Computed values

According to r²SCAN+rVV10, 3R-TaSe2 (R3m) (remark: the magnetic order is undecided) has a maximum local moment m_max of 0.40 μB and a magnitude of the spin polarization at the Fermi level of 40 %.
According to r²SCAN+U, SFWO (P4cc) has a maximum local moment m_max of 3.36 μB, a magnetic polarization J of 0.00 T and a FM stabilisation energy against the most favourable competing order of -46 meV per magnetic atom. As measured, Sr2FeWO6 (P21/c) has an ordered moment of 3.86 μB (for Fe, 10 K, neutron powder diffraction).
At the PBE level, MnTiO4 (I41md) shows a maximum local moment m_max of 2.30 μB, a magnetic polarization J of 0.00 T and a FM stabilisation energy against the most favourable competing order of -25 meV per magnetic atom.
According to r²SCAN+U, Ba₂MnScO₅ (Pmc2₁) has a maximum local moment m_max of 3.27 μB, a magnetic polarization J of 0.00 T and a FM stabilisation energy against the most favourable competing order of -9.9 meV per magnetic atom.